Calculated properties

r2SCAN+U gives RbBiCoF6 in P3, trigonal a μ_0M_s of 0.23 T.
r2SCAN+U predicts that Fr2RbV3F12 in R-3, rhombohedral has a μ_0M_s of 0.22 T.
Measurements on FeNi2 (alloy, Fm-3m) find a saturation moment per atom of 1.444 μB (2 K, SQUID). r²SCAN predicts that FeNi2 in Cmcm, orthorhombic has a μ_0M_s of 1.56 T and a DOS spin polarization at E_F of -55 %.
r2SCAN+U+rVV10 gives (NH4)2MoF6 in P-3m1, trigonal a μ_0M_s of 0.16 T.
r²SCAN gives Ba2SbO5 in Pnma a μ_0M_s of 0.092 T and a DOS spin polarization at E_F of -100 %.
r2SCAN+U gives NaCa2PuBr8 in P2/m, monoclinic a μ_0M_s of 0.15 T.
r²SCAN predicts that La2MnTaN5 in Cmc21, orthorhombic has a μ_0M_s of 0.024 T and a DOS spin polarization at E_F of 12 %.
r2SCAN+rVV10 gives Rb2ZnU2S6 in C2/m a μ_0M_s of 0.15 T and a DOS spin polarization at E_F of 100 %.
r²SCAN gives Sc2AgSn in Fm-3m, cubic a μ_0M_s of 0.16 T and a DOS spin polarization at E_F of 20 %.
r²SCAN predicts that MnFe5B3 in Cmcm, orthorhombic has a μ_0M_s of 1.95 T, a Fermi-level spin polarization magnitude of 2 % and an energy of the lowest non-ferromagnetic order relative to the ferromagnetic state of 26 meV per magnetic atom.
r²SCAN predicts that Fe4CuZn4 in I4/mmm, tetragonal has a μ_0M_s of 1.07 T and a DOS spin polarization at E_F of -28 %.
r2SCAN+U gives Ni2Fe3Cr(PO4)6 in R3, rhombohedral a μ_0M_s of 0.16 T.